At the B3LYP level, Cu2ZnGeSe4 (No. 82) (at the r2SCAN geometry) shows a computed band gap of 1.26 eV. In the lab, Cu2ZnGeSe4 (I-4) shows a band gap of 1.38 eV (powder, diffuse reflectance).